- rhombohedral Sc₃AgC (R3̄c): r2SCAN Sc 3d contribution to N(EF) in states per eV per Sc atom 1.17, Ag 4d contribution to N(EF) in states per eV per Ag atom 0.058, C 2p contribution to N(EF) in states per eV per C atom 0.11
- triclinic Bi₂Mo₂O₇(TeO₃)₂ (P1̄): HSE06 calculated minimum direct band gap 3.88 eV, calculated fundamental gap including spin–orbit effects 3.60 eV, calculated minimum direct band gap with spin-orbit coupling 3.67 eV
- K2AgOI (P4/mmm), on the lattice of K2NaOI: BLYP calculated electronic band gap 0.45 eV
- double perovskite Y₂CoMnO₆: r2SCAN+U Curie temperature 129 K, T_ord (mean field) 188 K, paramagnetic Curie temperature θp 187 K, magnon bandwidth 65 meV, spin-wave stiffness coefficient 79 meV Å², micromagnetic exchange stiffness 1.7 pJ/m [measured: Curie temperature 75 K (roughly, by magnetic measurements, on a polycrystal), Curie-Weiss temperature 83 K (from the magnetic susceptibility, on a polycrystal)]
- Ag2CrV2S6 (C2/m): r2SCAN modulus of rigidity (G) 17.1 GPa, tensile modulus 46.7 GPa, Poisson coefficient 0.37, theoretical density 4.26 g cm⁻³, inverse volume compressibility 57.0 GPa, universal anisotropy index A^U 22
- tetragonal ZrNi₂Si₂ (I4/mmm): r2SCAN heat of formation -0.85 eV per atom
- trigonal HfTiAsP (P3̄m1): r2SCAN elastic modulus c11 219 GPa, elastic modulus c12 87.5 GPa, elastic modulus c13 97.0 GPa, elastic modulus c33 250 GPa, elastic modulus c44 130 GPa, elastic modulus c14 -7.4 GPa
- Ca2OS (R-3m): HSEsol heat of formation -2.59 eV per atom
- monoclinic SrCa₂PuTe₄ (P2/m): r2SCAN+rVV10 local magnetic moment on Pu 5.44 μ_B
- RuP₂(101) [Pnnm]/ZnTe(100) [F4̄3m] junction: r2SCAN+rVV10 work of separation per unit area 1.24 J/m2, shortest distance across the interface 2.29 Å, interface dipole 0.314 eV
- half-Heusler TiCoSb (F-43m), at 300 K: r2SCAN frequency below which phonons contribute 50% of κL 84 cm^-1, frequency below which phonons contribute 90% of κL 161 cm^-1
- monoclinic C₁₄H₁₁N₃S (C2): r2SCAN+rVV10 average volume of carbon atoms by Bader partitioning 10.7 Å³, average volume of hydrogen atoms by Bader partitioning 5.9 Å³, average volume of nitrogen atoms by Bader partitioning 12.8 Å³, average volume of sulfur atoms by Bader partitioning 29.7 Å³
- tetragonal LaFeSi (P4/nmm): r2SCAN elastic modulus c11 127 GPa, elastic modulus c12 30.7 GPa, elastic modulus c13 46.4 GPa, elastic modulus c33 75.1 GPa, elastic modulus c44 21.3 GPa, elastic modulus c66 59.9 GPa
- trigonal Cs₂PtC₂ (P3̄m1), boron-on-carbon substitution (B_C), Δμ at the growth limit of lowest defect ΔHf: r2SCAN with HSE06 band edges (remark: further charges may be stable) energy of formation for net charge 0 with the electron chemical potential at the VBM 1.50 eV, energy of formation for net charge -1 with the electron chemical potential at the VBM 2.52 eV
- PdSe2I6 (P-1), (1-10) surface: r2SCAN+rVV10 surface energy 0.17 J/m2
- M-type LuTaO4 (C2/c): r2SCAN lowest zone-centre optic mode frequency (negative when imaginary) 103.0 cm^-1, ε∞ (isotropic average) 4.406, orientationally averaged refractive index in the long-wavelength limit 2.099 [measured: LuTaO4 (M'-type fergusonite, P2/a, P2/c): electronic permittivity 4.18 (ceramic, 300 K, infrared reflectivity fit)]
- tetragonal TaRh₂Ir (P4/mmm): r2SCAN total DOS at the Fermi energy calculated with SOC 0.39 per eV per atom, cohesive energy including spin-orbit coupling 6.79 eV per atom
- orthorhombic CaFe₆Al₆ (Immm): r2SCAN closest Fe–Fe contact distance 2.49 Å, closest Fe–Al contact distance 2.53 Å, closest Ca–Al contact distance 2.87 Å
- orthorhombic Zr₃BN (Cmcm): r2SCAN magnitude of the N quadrupole coupling constant 0.416 MHz, position of the highest-frequency peak in the nitrogen NQR spectrum 0.326 MHz
- orthorhombic Zn₂Hg₂SSeTe₂ (Cmm2): revTPSS (remark: doubtful: it includes the strain energy of another functional's geometry) heat of formation -0.27 eV per atom
- Si₁₋ₓGeₓ (x = 0.625)/Si on a (110) Si substrate: HSE06+SOC CBO (Si relative to Si₀.₃₇₅Ge₀.₆₂₅) -0.130 eV, VBO (Si₀.₃₇₅Ge₀.₆₂₅ relative to Si) 0.678 eV, calculated band gap of Si₀.₃₇₅Ge₀.₆₂₅ 0.575 eV, calculated band gap of Si 1.123 eV
- Co5CrO12 (P-1): r2SCAN+U+rVV10 magnetic moment 0.00 μ_B/atom
- Cr(110) [Im3̄m]/Sb₂Te₂Se(0001) [R3̄m] junction, lattice match 2: r2SCAN+rVV10 (remark: this method failed a lab check: work of separation) work of separation per unit area 1.57 J/m2
- tetragonal SrMgZnSn₂ (I4̄m2): r2SCAN volume-normalized absorption cross section of a small nanosphere in water (400–700 nm) 11 μm²/μm³, volume-normalized absorption cross section of a small nanosphere in water (700–1350 nm) 3.6 μm²/μm³
- orthorhombic Ta₅Nb₆Sb (Immm): r2SCAN EFG tensor eigenvalue Vzz for Sb 3.16 ×10²¹ V/m², η of the EFG at Sb 0.67, magnitude of the Sb quadrupole coupling constant 41.5 MHz, position of the highest-frequency peak in the antimony NQR spectrum 11.6 MHz
- anatase titanium(IV) oxide, Liᵢ diffusion, q = +1: RPA+ on r2SCAN's orbitals (remark: this method missed its lab check) three-dimensional diffusion barrier 0.57 eV
- tetragonal MgBeSn₂As₄ (I4̄), aluminum-on-magnesium substitution (Al_Mg): HSE06 (+/0) CTL above the VBM 1.26 eV, (+/0) CTL below the CBM 0.01 eV
- CdZn2S3 (Cc): HSE06 calculated minimum direct band gap 2.87 eV
- NbMoNi6 (Pmm2): r2SCAN energy of the highest-frequency phonon mode 36 meV
- EuAgTiO4 (Pbcm): r2SCAN spontaneous magnetization 0.78 T, Fermi-level spin polarization 100 %
- low quartz (silicon(IV) oxide), vacancy-fluorine pair (V_O–F_O): r2SCAN metastable (2+/+) CTL above the VBM 0.37 eV
- Ta₂Te₃(201̄) [C2/m] on a HfO₂(100) [P4₂/nmc] substrate: r2SCAN+rVV10 with HSE06 band edges (remark: this method failed a lab check: a barrier's change between two metals on one substrate) electron Schottky barrier 4.11 eV, hole Schottky barrier 2.19 eV